With r2SCAN+rVV10, we obtain for SnGe$_2$TeSe$_2$ (Cmc2$_1$) a density-of-states mass m$_d$* for holes of 0.61 m0, an effective density of states in the valence band at 300 K of 1.2e+19 cm^-3 and a VB1–VB2 splitting of 0.00 eV.
Calculations on BiNbZr$_3$ (C2/m) with DFT (r2SCAN) yield a ⟨V$_{Bader}$⟩(Zr) of 19.7 Å3, a ⟨V$_{Bader}$⟩(Nb) of 24.3 Å3 and a ⟨V$_{Bader}$⟩(Bi) of 31.1 Å3.
Calculations on YPdGa2Al4 (P4/mmm) with DFT (r2SCAN) yield a ΔH$_f$ of -0.60 eV per atom.
Calculations on Al$_2$GaInN$_3$As (Pm) with PET-MAD-S 1.6 (machine-learned potential) yield a wavenumber of the lowest-lying optical phonon at the Brillouin zone centre (negative if imaginary) of 67.30 1/cm.
Calculations on AlInCu$_2$Se$_3$S (P1) with DFT (r2SCAN) yield a first-order pressure coefficient of the electronic gap of 55.6 meV/GPa, a calculated hydrostatic deformation potential of the gap (dE_g/dlnV) of -3.85 eV, a calculated volume deformation potential of the minimum direct band gap of -3.85 eV and a bulk modulus (K) of 69.3 GPa.
With r2SCAN+rVV10, we obtain for C$_4$H$_6$CuN$_8$ (P2$_1$/c) a volume of 10.8 Å³/atom. Measurements on C4H6CuN8 (P21/c) find a volume of 11.93 Å³/atom (298 K, diffraction).
With r2SCAN+rVV10, we obtain for a film of Ca(001) on YB$_2$(10−11) an interface separation energy of 1.68 J m⁻², a work of adhesion (lesser of the work of separation and twice the metal surface energy) of 1.10 J m⁻², a wetting angle of 0 deg and a film–substrate separation of 2.27 angstrom.
With r2SCAN shifted to the HSE06 gap + SOC, we obtain for α-BiB$_3$O$_6$ a n$_b$(589 nm) of 1.80, a n(589 nm) at 52° from c of 1.82 and an index of refraction at 589 nm along a principal axis tilted 37° from a of 1.94. When it is measured, the refractive index is 1.7854 (single crystal, middle principal value).
With r2SCAN with HSE06 band edges, we obtain for Br on S's site in AgPS (Pnma) a no. of unpaired electrons for defect charge +1 of 0.00, a no. of unpaired electrons for defect charge 0 of 1 and a no. of unpaired electrons for defect charge -1 of 0.00.
Calculations on potassium hexabromotitanate (K₂TiBr₆) (I4/m) with DFT-PBEsol yield a total (electronic + ionic) dielectric constant of 10.4.
Calculations on HgAg$_2$I$_4$ (P-42m) with r2SCAN+rVV10 yield a closest Ag–I contact distance of 2.82 angstrom and a closest Hg–I contact distance of 2.83 angstrom.
Calculations on the Ta$_4$ScC$_5$(10-110) surface (R-3m) (Ta4ScC5 termination above Ta4ScC5) with DFT (r2SCAN) yield a work function Φ of 3.57 eV.
With DFT (r2SCAN), we obtain for Sn$_2$Sc$_5$Sb (I4/mcm) a DOS at the Fermi level of 0.79 per eV per atom.
With r2SCAN+U, we obtain for V$_3$CrO$_7$ (P-1) a G of 101 GPa and a modulus of elasticity of 262 GPa.
With DFT (r2SCAN), we obtain for KTlH2Cl4 (I422) a magnitude of the Cl quadrupole coupling constant of 23.3 MHz and a highest NQR transition frequency for Cl of 11.7 MHz.
Calculations on Al$_2$Ni$_3$Ge (P4/mmm) with DFT (r2SCAN) yield a volumetric mass density of 7.01 g/cm³, an energy relative to the most stable decomposition products of 92 meV atom⁻¹, an energy of cohesion of 4.62 eV per atom and a N(E$_F$) of 0.36 per eV per atom.
Calculations on Pd$_8$MnGe$_2$ (C2/m) with DFT (r2SCAN) yield a net spin moment of 0.00 μB/atom.
Calculations on Bi$_2$Ga$_2$In$_3$ (C2/m) with r2SCAN+rVV10 yield an unscreened Drude plasma energy of 5.52 eV, an unscreened plasma energy (minimum over polarisation directions) of 4.91 eV, a lowest plasmon energy ħω_pl of 12.49 eV, a plasmonic FOM (−Re ε/Im ε) at 633 nm of 0.71, an opaque-surface solar absorptance α$_{sol}$ of 25 % and a light transmittance τ$_v$ of a 10 nm layer of 13 %.
Calculations on IrInLaO$_6$ (P-31c) with hybrid DFT (HSE06) yield a calculated minimum vertical gap between the valence and conduction bands of 1.98 eV.
With DFT-PBEsol, we obtain for Cd2Hg2Mg3Zn3Se10 (Pm) an E$_{onset}$ (α = 10 μm⁻¹) of 2.392 eV, a reflectance at 589 nm of 25.11 %, an index of refraction at 589 nm of 2.968, an optical extinction coefficient at a wavelength of 589 nm of 0.328 and an index of refraction at 193 nm of 2.090.
With DFT (r2SCAN), we obtain for Sn$_3$InMg$_5$ (P6$_3$/mcm) a CIELAB lightness L* of 90, a CIELAB red-green coordinate a* of 1, a color parameter b* of 0.00 and a CIELAB chroma C* of 1.
With hybrid DFT (HSE06), we obtain for a Ta vacancy defect (VTa) in Sn$_2$PtRuTa$_2$ (I-42d) a (−/2−) defect level above the top of the valence band of 0.68 eV, a (−/2−) defect level below the bottom of the conduction band of 0.77 eV, a (2−/3−) defect level above the top of the valence band of 0.80 eV and a (2−/3−) defect level below the bottom of the conduction band of 0.64 eV.
With PET-OMAD-S (machine-learned potential), we obtain for Ga$_5$PAs$_3$Sb (Imm2) (remark: without LO-TO splitting) a maximum zone-center phonon frequency (no LO-TO splitting) of 332 1/cm.
With hybrid DFT (HSE06), we obtain for N on O's site next to interstitial H in alpha-quartz SiO2 (P3221) a net magnetic moment of the defect with charge +1 of 1 μB and a net magnetic moment of the defect with charge 0 of 0 μB.
With hybrid DFT (HSE06), we obtain for C$_{15}$H$_{12}$BrClN$_2$O$_3$ (Cc) a calculated band gap E$_g$ of 3.26 eV.
Calculations on amorphous Sn77Zr23 oxide with r2SCAN+rVV10 (remark: a learned potential made the glass) yield an average Z*(O) of -2.18 e, an average Z*(Sn) of 4.18 e and an average Z*(Zr) of 5.02 e.
With DFT (r2SCAN), we obtain for the Ru$_3$ReSi$_4$(100) surface (Im-3m) a specific surface energy of 2.12 J m⁻².
Calculations on CrAsTe (P2$_1$3) (T/K = 600) with DFT (r2SCAN) yield a 100 × F$_{cubic}$/F$_{harmonic}$ at classical thermal displacements of 23, a percent of heat-carrying phonon scattering due to four-phonon processes of 7 and a percentage contribution of tunneling to thermal conductivity of 2.
Calculations on Tl$_2$Sr$_4$N (I4$_1$/amd) with DFT (r2SCAN) yield an unscreened Drude plasma energy of 2.26 eV, an unscreened plasma energy (minimum over polarisation directions) of 1.04 eV, a lowest plasmon energy ħω_pl of 6.89 eV, a plasmonic FOM (−Re ε/Im ε) at 633 nm of 0.06, an opaque-surface solar absorptance α$_{sol}$ of 52 % and a light transmittance τ$_v$ of a 10 nm layer of 32 %.
Calculations on WNa$_6$P$_4$ (P6$_3$mc) with r2SCAN + SOC (remark: The undoped crystal's own electrons and holes change the coefficient by 10 μV/K or more up to 10¹⁸ per cm³ at 900 K, and the second set's often at heavier doping and lower temperature too. Those values hang on the gap, and on giving electrons and holes the same relaxation time. r2SCAN usually makes a gap too narrow. HSE06 gives these bands a gap of 1.80 eV) yield an a-axis electrical conductivity per relaxation time σ/τ of the undoped material at 900 K of 0.0012 ×10¹⁸ per Ω m s and a σ$_{cc}$/τ at zero doping and T = 900 K of 0.0032 ×10¹⁸ per Ω m s.
With r2SCAN+rVV10, we obtain for a Lu(0001)/ScB$_{12}$(111) stack a work of separation per unit area of 5.48 J m⁻², a shortest film–substrate distance of 2.33 angstrom and a Φ(Lu) − Φ(ScB$_{12}$) of -2.43 eV.
Calculations on V$_3$NbMn$_2$O$_{12}$ (Pm) with r2SCAN+U yield a closest V–O contact distance of 1.66 angstrom, a closest Nb–O contact distance of 1.82 angstrom and a closest Mn–O contact distance of 2.05 angstrom.